With HSE06, we obtain for CdAs2 (Pna21) a calculated direct gap E_g,dir of 1.619 eV. With MACE-MPA-0 (machine-learned potential), we obtain for Fe5Co3PtNi (P4mm) (remark: doubtful: it relaxed to a cell whose proportions differ from the given one's by over 8%) a K_0 of 193 GPa. Experimentally, unstrained CaF2 (Fm-3m) has a thermal conductivity of 9.7 W/(m K) (Kodak Irtran 3). Calculations on fluorite CaF2 (+2.25% shear, axes [001] and [110]) with PBEsol yield a softest optical mode frequency at q = 0 (negative if unstable) of 238.1 1/cm, an orientation-averaged phonon thermal conductivity at 300 K of 8.411 W/m·K and an average lattice thermal conductivity of the isotopically pure crystal at 300 K of 8.448 W/m·K. Calculations on RbK2ReO4 (I-4) ((001) plane strained biaxially by -0.8%) with r²SCAN+rVV10 yield an average volume per atom of 18.7 A^3/atom. Calculations on orthorhombic SrZnO2(100)/cubic AlAs(110) with r²SCAN+rVV10 yield a W_sep of 1.01 J/m^2, a closest atomic contact across the interface of 1.68 Å and an interface dipole of -1.00 eV. With r²SCAN, we obtain for CeNiScSe3 (Cmcm) a magnetic moment of 0.17 Bohr magnetons per atom. Calculations on ZrFeSi2 (Pnma) with r²SCAN yield an ω_p of 1.85 eV, a v_F,rms of 3.02 ×10⁵ m/s, a resistivity–mean free path product (ρλ) of 44.7 ×10⁻¹⁶ Ω m², a plasma frequency along the direction where it is lowest of 0.95 eV, a Drude plasma energy (maximum over directions) of 2.35 eV and a product of resistivity and electron mean free path along the most favourable axis of 29.8 ×10⁻¹⁶ Ω m². With r²SCAN+rVV10, we obtain for cubic RuAl(100)/orthorhombic Cu3Sn(001) a W_sep of 3.71 J/m^2, a closest atomic contact across the interface of 2.43 Å and a contact potential across the interface of -0.04 eV. Calculations on La5Au2 (C2/c) with r²SCAN yield an intraband plasma energy at the r2SCAN level of 1.90 eV, an electrical resistivity of a square nanowire 8 nm wide at 300 K (r2SCAN) of 264.7 uOhm cm, a Ziman resistivity ρ_e-ph at T = 77 K (r²SCAN) of 61.24 uOhm cm, a r2SCAN Drude scattering time τ at 300 K of 5.2 fs, a temperature coefficient of resistivity (TCR) due to electron-phonon scattering at 300 K, calculated with r2SCAN of 0.338 % per K and a maximum-to-minimum directional resistivity ratio of 1.23. Calculations on LiCl2 (P-1) with r²SCAN+rVV10 yield a Cl 3p orbital occupancy per atom of 5.4 and a DOS-weighted average of E − E_VBM over occupied Cl 3p states of -1.77 eV. Calculations on Ag2HgGeSe3S (Cm) with r²SCAN+rVV10 yield a first-neighbor distance r(Ge–S) of 2.22 Å, a first-neighbor distance r(Ge–Se) of 2.38 Å, a first-neighbor distance r(Ag–S) of 2.47 Å and a first-neighbor distance r(Hg–Se) of 2.63 Å. Calculations on C11H15N3O6 (P-1) with r²SCAN+rVV10 yield a distance to the convex hull of 281 meV atom⁻¹, an E_coh of 4.67 eV atom⁻¹ and a mass density of 1.56 g/cc. With PBEsol, we obtain for La3CTe (Pnma) a mass density of 7.05 g/cc, a formation energy with respect to competing phases of 8 meV atom⁻¹ and a DOS at the Fermi level of 1.03 per eV per atom. Calculations on ZnInTiF6 (C2/c) with r²SCAN+U yield a Ti 3d orbital occupancy per atom of 1.9, a DOS-weighted average of E − E_VBM over occupied Ti 3d states of -3.49 eV, a F 2p orbital occupancy per atom of 5.7 and a DOS-weighted average of E − E_VBM over occupied F 2p states of -5.79 eV. Calculations on La4MgIr (F-43m) with r²SCAN yield an ω_p of 1.39 eV, a v_F,rms of 1.64 ×10⁵ m/s and a resistivity–mean free path product (ρλ) of 45.8 ×10⁻¹⁶ Ω m². Calculations on In2HfZn3 (P4/mmm) with r²SCAN yield a softest optical mode frequency at q = 0 (negative if unstable) of 48.51 1/cm. Calculations on Ga2Se5 (I4/m) (300 K) with r²SCAN+rVV10 yield a frequency ω at which the normalized cumulative κ_L reaches 50% of 41 1/cm and a frequency ω at which the normalized cumulative κ_L reaches 90% of 104 1/cm. With r²SCAN, we obtain for FrCuO2 (Cmcm) a formation energy per atom of -1.10 eV atom⁻¹. With r²SCAN, we obtain for LaCuSi2 (Cmcm) a D(E_F) of 0.25 per eV per atom. Calculations on ZrH2Cl6 (C2/c) with r²SCAN+rVV10 yield a distance to the convex hull of 8 meV atom⁻¹, an E_coh of 3.53 eV atom⁻¹ and a mass density of 2.43 g/cc. With r²SCAN+rVV10, we obtain for LiEuPSe4 (Ama2) a K/G of 1.76, a longitudinal sound velocity v_L of 3.32 km/s, a shear-wave speed c_s of 1.89 km/s, an average sound velocity of 2.10 km/s, a Debye temperature of 213 K and a minimum lattice contribution to the thermal conductivity of 0.46 W/m·K. Calculations on BaInSb (P3m1) with r²SCAN+rVV10 yield an average volume per atom of 35.8 A^3/atom. With r²SCAN+rVV10, we obtain for fcc Cu(100)/monoclinic HfZrO4(001) [ferroelectric hafnia (100)] a closest atomic contact across the interface of 2.03 Å and an interface dipole of 0.20 eV. With r²SCAN+rVV10, we obtain for hexagonal MoSe2(0001)/cubic CdS(110) a W_sep of 0.27 J/m^2, a closest atomic contact across the interface of 3.39 Å and an interface dipole of -0.23 eV. Experiment gives MnV2O4 (cubic spinel, Fd-3m) a density of 4.76 g/cm³ (pycnometry). Calculations on MnV2O4 (P1) with r²SCAN+U yield a distance to the convex hull of 33 meV atom⁻¹ and a mass density of 4.71 g/cc. Calculations on RuAsP (Pmn21) with r²SCAN yield a m_e* of 0.74 m₀. Calculations on a tetragonal V3B2(100) contact to wurtzite-stannite Cu2MgSiSe4(110) with r²SCAN+rVV10 with HSE06 band edges (remark: this method failed a lab check: a barrier's change between two metals on one substrate) yield a φ_Bn of 1.06 eV and a φ_Bp of 1.05 eV. Calculations on Nd3GaO6 (Cmc2_1) with r²SCAN (remark: 4f levels left out) yield a distance to the convex hull of 0.0 meV atom⁻¹ and a mass density of 6.65 g/cc. With r²SCAN, we obtain for CaFeRuGe2 (I-4m2) a formation energy per atom of -0.44 eV atom⁻¹. Calculations on PbBi2Fe2TiO9 (Cmm2) with r²SCAN+U yield an O 2p orbital occupancy per atom of 5.0 and a DOS-weighted average of E − E_VBM over occupied O 2p states of -2.76 eV. With r²SCAN+rVV10, we obtain for CsCeSe2 (P6_3/mmc) a Cs 5p orbital occupancy per atom of 6.0, a DOS-weighted average of E − E_VBM over occupied Cs 5p states of -9.40 eV, a Ce 5d orbital occupancy per atom of 1.7, a Ce 4f orbital occupancy per atom of 1.2, a DOS-weighted average of E − E_VBM over occupied Ce 4f states of -0.24 eV and a Se 4p orbital occupancy per atom of 4.8. In the lab, Co2Si (Pnma) shows a volume of 10.89 Å³/atom (diffraction). Calculations on alpha-Co2Si with PET-OMat (a learned potential that was trained on PBE), at its own relaxed structure and not DFT's yield an average volume per atom of 10.7 A^3/atom.